Simulation summary

r²SCAN+U gives Rb<sub>2</sub>Mn(HPO<sub>4</sub>)(H<sub>2</sub>PO<sub>4</sub>)F<sub>2</sub> in P2<sub>1</sub> a total magnetic moment per atom of 0.2 Bohr magnetons per atom. DFT (r2SCAN) predicts that Nd<sub>2</sub>AlO<sub>3</sub>N in I4mm has a specific isochoric heat capacity c<sub>v</sub> at T = 298 K of 0.358 kJ/(kg K). r²SCAN+rVV10 predicts that CsYTeSe in R3m has a V<sub>zz</sub>(Cs) of -13.3 ×10²¹ V/m², a Cs-site field-gradient asymmetry parameter of 0.00, a Cs quadrupolar coupling constant C<sub>Q</sub> (absolute value) of 1.11 MHz, a position of the highest-frequency peak in the cesium NQR spectrum of 0.237 MHz, a V<sub>zz</sub>(Y) of 1.03 ×10²¹ V/m² and an Y-site field-gradient asymmetry parameter of 0.00. r²SCAN+D3(BJ) gives SiSe<sub>2</sub> in Ibam (remark: doubtful: it relaxed to a cell whose proportions differ from the given one's by over 8%; without LO-TO splitting) a maximum zone-center phonon frequency (no LO-TO splitting) of 508 cm^-1. In experiments on SiSe2 (Ibam), the highest zone-centre phonon is 515 cm⁻¹ (bulk chain structure of edge-sharing tetrahedra, Raman). DFT (r2SCAN) gives Hf2ON2 in P1 an optical permittivity ε<sub>opt</sub> of 6.46, an ε<sub>0</sub> − ε<sub>∞</sub> of 17.8, a real part of the refractive index of 2.54, a linear birefringence of 0.040, a reflectivity below the band gap of 0.190 and an optical polarizability of 9.78 Å³ per formula unit. r²SCAN+U shifted to the HSE06 gap gives K2LiVCl6 in Fm-3m an E<sub>onset</sub> (direct absorption, α = 10/μm) of 4.07 eV, an α at 589 nm (direct transitions only) of 0.00 per μm and a η<sub>max</sub> of an ideal 0.5 μm thick solar cell (direct transitions only) of 1.8 %. DFT (r2SCAN) gives MgIr<sub>3</sub>P<sub>2</sub> in C2/m a ρλ product along the least favorable axis of 67.0 ×10⁻¹⁶ Ω m². DFT (r2SCAN) gives Ti2PtCu in I4/mmm a Ti 3d PDOS at E<sub>F</sub> (states/eV/Ti atom) of 1.10, a Pt 5d PDOS at E<sub>F</sub> (states/eV/Pt atom) of 0.42 and a Cu 3d PDOS at E<sub>F</sub> (states/eV/Cu atom) of 0.21. DFT (r2SCAN) gives Tb<sub>2</sub>Ti<sub>3</sub>Si<sub>4</sub> in P4<sub>1</sub>2<sub>1</sub>2 a local magnetic moment on Tb excluding 4f moments of 0.04 μ_B. DFT (r2SCAN) gives Nb2W3Mo2 in R-3m an a-axis resistivity at 300 K of 5.2 micro-ohm cm and a c-axis resistivity at 300 K of 6.2 micro-ohm cm. hybrid DFT (HSE06) predicts that Ca<sub>4</sub>(O<sub>2</sub>)F<sub>6</sub> in P6<sub>3</sub>/mmc has a calculated minimum direct energy gap of 6.44 eV. DFT (r2SCAN) gives PrCr2Si2C in P4/mmm a bare intraband plasma frequency ħω_p of 2.33 eV, a minimum unscreened ħω_p over polarizations of 2.14 eV, a lowest bulk plasmon energy of 16.96 eV, a solar absorptivity of the opaque material of 48 %, a T<sub>vis</sub> of a 10 nm film of 24 % and a hyperbolic bandwidth of 0.00 eV.